zinc-blende ZnPo: calculated and measured properties

Volume. Calculations give 30.37 Å³/atom with HSE06+D3, 35.91 Å³/atom with GAM, 33.56 Å³/atom with B3LYP, 32.06 Å³/atom with HSE06 hybrid DFT, 30.98 Å³/atom with DFT (PBEsol), 31.08 Å³/atom with r²SCAN+rVV10, 30.94 Å³/atom with HSEsol, 30.77 Å³/atom with DFT-LDA, 30.25 Å³/atom with SCAN+rVV10, 31.65 Å³/atom with PET-MAD-S 1.6 (machine-learned potential), 31.64 Å³/atom with r2SCAN meta-GGA, 32.08 Å³/atom with r²SCAN+SOC, 31.98 Å³/atom with B3PW91 and 33.31 Å³/atom with optB88-vdW. Experiment gives 31.39 Å³/atom (diffraction).

Density. Calculations give 7.36 g/cm³ with HSEsol, 6.75 g/cm³ with B3LYP, 7.5 g/cm³ with HSE06+D3, 7.1 g/cm³ with HSE06 hybrid DFT, 7.2 g/cm³ with r2SCAN meta-GGA and 7.33 g/cm³ with r²SCAN+rVV10. In the lab it is 7.2 g/cm³ (sphalerite).

Lattice constant a. Calculations give 6.326 Å with r2SCAN meta-GGA and 6.353 Å with HSE06 hybrid DFT. Measurements give 6.309 Å (sphalerite, 298 K) and 6.28 Å.